Table 8. Atomic electron affinity of some elements
Element	EA (kJ/mol)
Sn	107
Sb	101
Te	190
I	295